Q: What does r2SCAN meta-GGA give for triclinic zinc gold fluoride ZnAuF$_5$ (P$\bar{1}$, No. 2)?
A: The highest phonon frequency is 643 cm-1, the highest longitudinal phonon frequency at gamma is 643 cm-1, the mean phonon frequency is 266 cm-1, the Debye temperature of the mean phonon frequency is 509 K, the widest phonon gap is 135 cm-1 and the zero point energy is 49.4 meV/atom.

Q: What does r2SCAN+rVV10 give for monoclinic La$_4$N$_2$Se$_3$ (C2/c, No. 15)?
A: The highest phonon frequency is 531 cm-1, the highest longitudinal phonon frequency at gamma is 531 cm-1, the mean phonon frequency is 186 cm-1, the Debye temperature of the mean phonon frequency is 356 K, the widest phonon gap is 103 cm-1 and the zero point energy is 34.5 meV/atom.

Q: What does r2SCAN+rVV10 give for 1T-TaSe$_2$ (P$\bar{3}$m1, No. 164)?
A: The highest phonon frequency is 273 cm-1, the mean phonon frequency is 155 cm-1, the Debye temperature of the mean phonon frequency is 298 K, the widest phonon gap is 55 cm-1 and the zero point energy is 28.9 meV/atom.
Experimentally, it has a Debye temperature of 206 K (calorimetric, PPMS specific heat).

Task: estimate the r2SCAN meta-GGA result for triclinic U$_3$O$_8$(OH)$_2$ (P$\bar{1}$, No. 2).
Answer: highest phonon frequency 3583 cm-1, highest longitudinal phonon frequency at gamma 3583 cm-1, mean phonon frequency 500 cm-1, Debye temperature of the mean phonon frequency 959 K, widest phonon gap 2609 cm-1 and zero point energy 92.9 meV/atom

Q: What does r2SCAN meta-GGA give for orthorhombic gadolinium hafnium oxide Gd$_2$HfO$_5$ (Pnma, No. 62)?
A: The highest phonon frequency is 800 cm-1, the highest longitudinal phonon frequency at gamma is 764 cm-1, the mean phonon frequency is 316 cm-1, the Debye temperature of the mean phonon frequency is 606 K, the widest phonon gap is 31 cm-1 and the zero point energy is 58.7 meV/atom.

Task: estimate the r2SCAN meta-GGA result for monoclinic barium erbium silver sulfide BaErAgS$_3$ (C2/m, No. 12).
Answer: highest phonon frequency 297 cm-1, highest longitudinal phonon frequency at gamma 297 cm-1, mean phonon frequency 150 cm-1, Debye temperature of the mean phonon frequency 288 K, widest phonon gap 15 cm-1 and zero point energy 27.9 meV/atom

Q: What does r2SCAN+rVV10 give for tetragonal zinc gold gallium telluride Zn$_2$AuGaTe$_4$ (I$\bar{4}$2m, No. 121)?
A: The highest phonon frequency is 220 cm-1, the highest longitudinal phonon frequency at gamma is 220 cm-1, the mean phonon frequency is 121 cm-1, the Debye temperature of the mean phonon frequency is 233 K, the widest phonon gap is 18 cm-1 and the zero point energy is 22.6 meV/atom.

Q: What does r2SCAN meta-GGA give for Na3Ag3W2O6F6 (R-3)?
A: The highest phonon frequency is 900 cm-1, the mean phonon frequency is 274 cm-1, the Debye temperature of the mean phonon frequency is 525 K, the widest phonon gap is 232 cm-1, the zero point energy is 50.9 meV/atom and the isochoric specific heat at 298 K is 0.430 J/(g K).

Task: estimate the r2SCAN meta-GGA result for Pt3Si (Pnma).
Answer: highest phonon frequency 412 cm-1, mean phonon frequency 157 cm-1, Debye temperature of the mean phonon frequency 301 K, widest phonon gap 110 cm-1, zero point energy 29.2 meV/atom and isochoric specific heat at 298 K 0.152 J/(g K)

Task: estimate the r2SCAN+rVV10 result for monoclinic calcium tin telluride Ca$_5$SnTe$_6$ (C2/m, No. 12).
Answer: highest phonon frequency 221 cm-1, highest longitudinal phonon frequency at gamma 221 cm-1, mean phonon frequency 117 cm-1, Debye temperature of the mean phonon frequency 225 K, widest phonon gap 30 cm-1 and zero point energy 21.8 meV/atom

Q: What does r2SCAN+U+rVV10 give for monoclinic V$_2$O$_3$(OH)$_2$ (C2/m, No. 12)?
A: The highest phonon frequency is 3219 cm-1, the highest longitudinal phonon frequency at gamma is 3219 cm-1, the mean phonon frequency is 661 cm-1, the Debye temperature of the mean phonon frequency is 1268 K, the widest phonon gap is 1768 cm-1 and the zero point energy is 122.9 meV/atom.